Computed values

ZnTiN2 (space group #33) (at 600 K) was studied in r2SCAN, where its lattice thermal conductivity (a) equals 11 W/(m K), its lattice thermal conductivity (b) equals 11 W/(m K) and its lattice thermal conductivity (c) equals 11 W/(m K).
Within r2SCAN+U, with HSE06's ε∞, MgMo2O4 (space group #227) is found to have a highest vibration at Γ, with the longitudinal shift of 651 cm⁻¹.
Within r2SCAN, ordered Mg0.75Zn0.25O (space group #215) (remark: signs depend on the cell's orientation) is found to have a piezoelectric stress coefficient (e14) of 0.77 C/m².
Within HSE06 with spin–orbit coupling, AgInGeTe4 (space group #82) is found to have a undoped Seebeck coefficient (600 K) of 93 μV/K and a undoped Seebeck coefficient (900 K) of 104 μV/K.
Within r2SCAN, Ca2OTe (space group #129) is found to have a rms displacement along one axis at 298 K (Ca) of 0.107 Å, a rms displacement along one axis at 298 K (O) of 0.095 Å and a rms displacement along one axis at 298 K (Te) of 0.102 Å.
ordered RuSb0.5As1.5 (space group #6) was studied in r2SCAN with spin–orbit coupling (remark: The undoped crystal's own electrons and holes change the coefficient by 10 μV/K or more up to 10¹⁹ per cm³ at 600 K and up to 10²⁰ at 900 K, and the second set's often at heavier doping and lower temperature too. Those values hang on the gap, and on giving electrons and holes the same relaxation time. r2SCAN usually makes a gap too narrow. HSE06 gives these bands a gap of 0.64 eV), where its undoped conductivity over relaxation time (300 K) equals 0.0071 ×10¹⁸ per Ω m s, its undoped conductivity over relaxation time (600 K) equals 0.48 ×10¹⁸ per Ω m s and its undoped conductivity over relaxation time (900 K) equals 2.6 ×10¹⁸ per Ω m s.
Within r2SCAN, Hf6C2N3 (space group #162) is found to have a bulk modulus of 227 GPa.
Within HSE06, MnGa2Se2S2 (space group #5) is found to have a theoretical least direct gap of 3.12 eV.
hexagonal-diamond Ge (space group P63/mmc) (+1.5% shear strain between [0001] and [11-20]) was studied in LDA (remark: without LO-TO splitting), where its highest zone-center phonon frequency equals 291 cm-1. When unstrained Ge (4-layer polytype, P63/mmc) is measured, the highest zone-centre phonon is 299 cm⁻¹ (powder, Raman).
Within HSE06, the Bi 4f7/2 core level of Ba3BiN (space group #194) is found to have a binding energy from the valence band top of 154.26 eV.
I-42d MgGeP2(110) on I-42d ZnSiAs2(110), fit 2 was studied in r2SCAN+rVV10 (remark: this method missed its lab check), where its valence offset (film less substrate) equals -0.58 eV and its conduction offset (film less substrate) equals -0.22 eV.
Within WC, La8Au6LiCu (space group #42) is found to have a density of states within about 0.4 eV of the Fermi level of 0.947 states/eV per atom.
Within DD-RSH-CAM, Sn_In in ordered CuIn0.5Al0.5Se2 (space group #82) is found to have a transition level above valence band (+1/0) of 1.49 eV, a transition level below conduction band (+1/0) of 0.54 eV, a transition level above valence band (0/-1) of 1.80 eV and a transition level below conduction band (0/-1) of 0.24 eV.
La5Mo2O12 (space group #1) was studied in r2SCAN+U, where its elastic constant (C11) equals 180 GPa, its elastic constant (C12) equals 92.7 GPa, its elastic constant (C13) equals 105 GPa, its elastic constant (C22) equals 234 GPa, its elastic constant (C23) equals 108 GPa and its elastic constant (C33) equals 204 GPa.
Cl_O in Ba3In2O6 (space group #139) (site 4e at 0 0 0.3) was studied in r2SCAN with HSE06 band edges (remark: further charges may be stable), where its transition level above valence band (+1/0) equals 2.09 eV and its transition level below conduction band (+1/0) equals 0.01 eV.
Zn5MnO4(BO3)2 (space group #26) was studied in r2SCAN+U, where its resistivity times mean free path along worst axis equals 878 ×10⁻¹⁶ Ω m² and its spin polarisation of current equals 100 %.